First-principles data

Q: What does r²SCAN give for LiCaSb (Pnma)?
A: The phonon frequency ω of the mode with the highest Raman intensity is 266 1/cm, the Raman peak area percent (strongest line) is 39, the scattering efficiency of the strongest Raman-active phonon is 1200 ×10⁻⁹ per cm per sr, the Raman efficiency summed over all modes is 3100 ×10⁻⁹ per cm per sr and the average electronic dielectric constant is 9.03.

Q: What does HSE06 give for ScAl2Si2 (P-3m1)?
A: The D(E) averaged from about 0.2 eV below to about 0.2 eV above EF is 0.275 states/eV per atom.

Task: estimate the r²SCAN result for the (105) facet of Ba2CaMg2As2F4 (I4/mmm).
Answer: surface IP 3.50 eV

Task: estimate the r2SCAN+rVV10 result for amorphous Si66Al34 oxynitride with 40% N (remark: a learned potential made the glass; this method failed its lab check; its conductivities tend to be low).
Answer: thermal conductivity at 600 K from Allen-Feldman theory 1.46 W m-1 K-1

Q: What does RPBE give for CdI2-type MgI2 (P-3m1) (remark: it relaxed far from the starting structure)?
A: The mean atomic volume is 45.9 Å³/atom.
Experiment gives it a volume of 34.18 Å³/atom (150 K, diffraction).

Q: What does r2SCAN+D3(BJ) give for a sheet of Na2HfI6 (R-3) (2 layers)?
A: The surface IP is 6.78 eV.

Task: estimate the HSE06 result for Sr2Ir2O7 (Imma).
Answer: highest Ir on-site moment magnitude within atom-centered spheres 0.88 μ_B and highest O on-site moment magnitude within atom-centered spheres 0.23 μ_B

Q: What does r2SCAN+rVV10 give for the (111) facet of GaSbS3 (Pnma) (S termination above Sb, S and S, from the bulk band edges)?
A: The surface IP is 6.47 eV.

Task: estimate the GAM result for Yb3InC (Pm-3m) (-1% uniaxial strain along [111]).
Answer: mean atomic volume 26.3 Å³/atom

Q: What does r2SCAN+rVV10 give for P41212 Ti5Si4(001) on P63/mmc AuSn(10-11)?
A: The work of separation (WoS) is 2.74 J/m² and the shortest nearest-neighbour distance across the interface is 2.46 angstrom.

Task: estimate the r²SCAN result for Sr3Mg7In4 (C2/m).
Answer: resistivity × MFP, worst axis 28.3 ×10⁻¹⁶ Ω m²

Q: What does HSE06 + SOC give for n-type carriers in sinhalite (MgAlBO4)?
A: The highest power factor normalised by the relaxation time at 300 K is 2.8 ×10¹⁰ W/(m K² s), the highest power factor normalised by the relaxation time at 600 K is 7.8 ×10¹⁰ W/(m K² s) and the highest power factor normalised by the relaxation time at 900 K is 14 ×10¹⁰ W/(m K² s).